Si2CGe (space group Cm), neutral Si vacancy (site 1 of 6), 36-atom cell, from the pure elements
functional: PET-OMAD-S (machine-learned potential)
defect formation energy: 0.61 eV

tantalum phosphide (space group I41md, no. 109), under 2 GPa pressure
functional: DFT (PBEsol)
volume: 15.3 Å^3/atom

TlMgLi2 (space group F-43m, no. 216)
functional: DFT (PBE)
E_f: -0.21 eV per atom

rock-salt ScP (space group Fm-3m)
functional: DFT (PBEsol)
volume: 18.1 Å^3/atom
lab value: volume = 18.74 Å³/atom (diffraction)

InAl2N3 (space group P3m1), on the lattice of GaAl2N3
functional: DFT (PBE)
static k value: 9.0

MgCa2P2 (space group Pnma, no. 62), start: r²SCAN
functional: GW (G0W0 from r2SCAN)
calculated band gap: 2.52 eV

HfCaNa2F8 (space group I-4, no. 82)
functional: r2SCAN meta-GGA
mass per unit volume: 4.45 g/cm³
formation energy with respect to competing phases: 24 meV/atom
cohesive energy (E_coh): 5.26 eV per atom

Mn5SrO6 (space group C2, no. 5)
functional: r2SCAN+U
mass per unit volume: 4.45 g/cm³
formation energy with respect to competing phases: 52 meV/atom